Computed values

r2SCAN meta-GGA run on Sc₂CSb (#194) finished: volume = 18.0 Å³ per atom
r2SCAN+U run on Sr₂Ti₂O₅ (#55) finished: volume = 13.2 Å³ per atom
DFT (PBEsol) run on MgCdSSe (Pmm2) finished: volume = 25.3 Å³ per atom
r2SCAN+U run on Al₂MoO₆ (#136) finished: volume = 9.6 Å³ per atom
r2SCAN meta-GGA run on TiV₄W₃ (#123) finished: volume = 14.6 Å³ per atom
DFT (PBEsol) run on MgPO₃ (#148) finished: volume = 9.4 Å³ per atom
r2SCAN meta-GGA run on Cu₉Au₂Ge (#123) finished: volume = 12.8 Å³ per atom
DFT (PBEsol) run on MgZnO₂ (#164), -0.5% uniaxial strain along [0001] finished: volume = 9.5 Å³ per atom
r2SCAN meta-GGA run on CsKAg2O4 (C2) finished: volume = 22.8 Å³ per atom
r2SCAN meta-GGA run on SrCuMnGe₂ (#5) (remark: not the ground state; doubtful) finished: volume = 19.5 Å³ per atom
B3LYP run on RbTiO(PO₄) (#33) finished: volume = 14.3 Å³ per atom [measured: volume = 14.00 Å³/atom (diffraction)]
DFT (PBEsol) run on HfAuAl (#216) finished: volume = 20.1 Å³ per atom